Calculated properties

When V2CAs (P63/mmc) is calculated with r2SCAN meta-GGA, the volume per atom is 11.8 Å³ per atom.
We ran r2SCANh on NaBiTiO4 (P21/c) and found that its volume per atom is 13.2 Å³ per atom.
We ran HSE06+D3 on carbon diselenide (Cmce) and found that its volume per atom is 33.2 Å³ per atom.
When HfTi3N2 (P4mm) (+0.75% uniaxial strain along [001]) is calculated with r2SCAN meta-GGA, the volume per atom is 13.1 Å³ per atom.
We ran r2SCAN+rVV10 on AlBeAsTe (Pmn2₁) and found that its volume per atom is 22.6 Å³ per atom.
We ran r2SCAN meta-GGA on Ru₃CoAs₈ (P2/m) and found that its volume per atom is 16.5 Å³ per atom.
We ran DFT (PBEsol) on CdMg₂Se₂Te (Cmc2₁) and found that its volume per atom is 28.8 Å³ per atom.
When MoRb₃O₃F₃ (R3) is calculated with r2SCAN meta-GGA, the volume per atom is 19.0 Å³ per atom.
We ran r2SCAN meta-GGA on ZnNiMn (Cmcm) and found that its volume per atom is 12.5 Å³ per atom.
We ran r2SCAN meta-GGA on Mg3TiO4 (Pm-3m) and found that its volume per atom is 9.7 Å³ per atom.
We ran optB88-vdW on Ga₂Au₂MgSr (P3̄m1) and found that its volume per atom is 21.7 Å³ per atom.
We ran MACE-MPA-0 (machine-learned potential) on LuY₃Te₂SeS (Pm) and found that its volume per atom is 25.6 Å³ per atom.
We ran MACE-MPA-0 (machine-learned potential) on CuLuOS (R3̄m) and found that its volume per atom is 14.7 Å³ per atom.
When BaNaP (P6̄2m) is calculated with r2SCAN+rVV10, the volume per atom is 28.1 Å³ per atom. In the lab, it shows a volume of 28.37 Å³/atom (diffraction).
When W₃Ta (Immm) is calculated with r2SCAN+SOC, the volume per atom is 16.3 Å³ per atom.
We ran SevenNet-0 (machine-learned potential) on PdTa (Pm3̄m) and found that its volume per atom is 17.1 Å³ per atom.
We ran r2SCAN meta-GGA on DyVB4 (Pbam) and found that its volume per atom is 10.0 Å³ per atom.
When Sr2LaRhO6 (P21/c) is calculated with r2SCAN meta-GGA, the volume per atom is 14.6 Å³ per atom.
We ran r2SCAN+rVV10 on Cu₂K₂Cl₇ (P1̄) and found that its volume per atom is 23.8 Å³ per atom.
We ran HSE06 hybrid DFT on Pb₄MgS₄Se (C2/m) and found that its volume per atom is 25.6 Å³ per atom.
We ran r2SCAN meta-GGA on K2InNpO6 (Fm-3m) and found that its volume per atom is 14.5 Å³ per atom.
When In₂AgSr (R3m) is calculated with DFT (PBEsol), the volume per atom is 27.7 Å³ per atom.
When Ag₃TeF (R3) is calculated with SevenNet-0 (machine-learned potential), the volume per atom is 22.1 Å³ per atom.
When SnLa₂BaO₆ (R3) (+3% uniaxial strain along [0001]) is calculated with r2SCAN+SOC, the volume per atom is 17.2 Å³ per atom.
We ran HSE06 hybrid DFT on PuPaBiO₆ (C2/m) and found that its volume per atom is 13.4 Å³ per atom.
When Heusler GaHfNi₂ is calculated with MS2, the volume per atom is 13.4 Å³ per atom. Experiment gives GaHfNi2 (Fm-3m) a volume of 13.81 Å³/atom (diffraction).
We ran DFT (PBEsol) on kesterite Cu2ZnGeS4 (I-4) (+2% biaxial strain in the (100) plane) and found that its volume per atom is 18.5 Å³ per atom.
We ran r2SCAN meta-GGA on α-HfBaP₂O₈ (-0.75% uniaxial strain along [001]) and found that its volume per atom is 14.9 Å³ per atom.
When SrBa₃Si₂ (Pmc2₁) is calculated with r2SCAN meta-GGA, the volume per atom is 37.5 Å³ per atom.
We ran r2SCAN meta-GGA on Zn₃Ru₂Y (P6/mmm) and found that its volume per atom is 16.4 Å³ per atom.
We ran SevenNet-l3i5 (machine-learned potential) on Cu3Nb2O8 (P-1) (remark: not the ground state) and found that its volume per atom is 12.2 Å³ per atom.
When PuLaBaO₆ (P3̄1c) is calculated with r2SCAN meta-GGA, the volume per atom is 18.3 Å³ per atom.